First-principles data

Calculations on triclinic C19H16F4O [#2] with r2SCAN+rVV10 yield an electron band mass of 7.40 m0.
Calculations on stannite Cu2HgSnSe4 [#121] with r²SCAN yield a bulk/shear modulus ratio of 2.79, a P-wave velocity V_P of 3.72 km/s, a transverse elastic wave velocity v_t of 1.83 km/s, a v_m of 2.06 km/s, a Debye temp. of 210 K and a minimum lattice thermal conductivity κ_min of 0.48 W/mK.
Calculations on cubic LiLuNiSn [#216] with PBEsol+DMFT yield a calculated bandgap of 0.4 eV.
With r²SCAN, we obtain for CsKPdC2 [P41212] a magnetic moment of 0.0 μB/atom.
With r²SCAN, we obtain for monoclinic Ca2Mg3Zn4 [#12] a Ca-3d N(E_F) per eV per Ca atom of 0.70 and a Zn-3d N(E_F) per eV per Zn atom of 0.006.
With PET-MAD-S 1.6 (machine-learned potential), we obtain for triclinic Li2InAlS2TeSe [#1] (remark: without LO-TO splitting) a highest-frequency Γ mode without LO–TO splitting of 448 1/cm.
Experiment gives MgS (Fm-3m) a highest zone-centre phonon of 240 cm⁻¹ (infrared spectroscopy). With r2SCAN+D4, we obtain for rock-salt MgS [Fm-3m] (remark: without LO-TO splitting) a highest-frequency Γ mode without LO–TO splitting of 244 1/cm.
With r2SCAN+rVV10, we obtain for tetragonal BaCaIr2Si2 [#99] a spectral position of the reflectivity minimum of 400 nm and a reflectivity at the dip of 30 %.
Calculations on Fe2Se3 [C2/m] with r²SCAN yield a volume per atom of 20 A^3/atom.
With r²SCAN, we obtain for monoclinic NiPtSi2 [#11] a Ni RMS displacement per axis at 0 K of 0.042 Å, a Pt RMS displacement per axis at 0 K of 0.029 Å and a Si RMS displacement per axis at 0 K of 0.047 Å.
Calculations on C13H17N3OS [P-1] with r2SCAN+rVV10 yield a mean Bader effective charge Q_B of C of 0.29 e, a mean Bader effective charge Q_B of H of 0.04 e, a mean Bader effective charge Q_B of O of -1.12 e, a mean Bader effective charge Q_B of N of -1.21 e and a mean Bader effective charge Q_B of S of 0.18 e.
With r²SCAN, we obtain for monoclinic Rb2K3AtO6 [#12] an electron band mass of 0.80 m0.
Calculations on tetragonal La4AuIn3 [#123] with r²SCAN yield a number of electrons in occupied 5d states per La atom of 2.2, a centre of gravity of the occupied La 5d states with respect to the Fermi energy of -1.87 eV, a number of electrons in occupied 4f states per La atom of 0.1, a centre of gravity of the occupied La 4f states with respect to the Fermi energy of -1.26 eV, a number of electrons in occupied 5d states per Au atom of 9.6 and a centre of gravity of the occupied Au 5d states with respect to the Fermi energy of -4.87 eV.
With PBEsol, we obtain for Ac2SeSBr2 [P-4m2] (+0.5% biaxial strain in the (001) plane) a lowest Γ-point phonon frequency excluding acoustic modes (imaginary reported as negative) of 53.72 1/cm, an average high-frequency dielectric constant of 5.197, an orientationally averaged refractive index in the long-wavelength limit of 2.280 and a birefringence Δn (n_e − n_o) of -0.116.
In experiments on La5AgTi2O7S5 (Pnma), the band gap is 2.2 eV. With HSE06, we obtain for La5AgTi2O7S5 [Pnma] a calculated bandgap of 2.7 eV.
With r²SCAN, we obtain for monoclinic SrSnNbN3 [#9] a density of 4.61 g cm⁻³, an E_hull (compound itself excluded from the hull) of 81 meV per atom and a cohesive energy E_c of 5.11 eV atom⁻¹.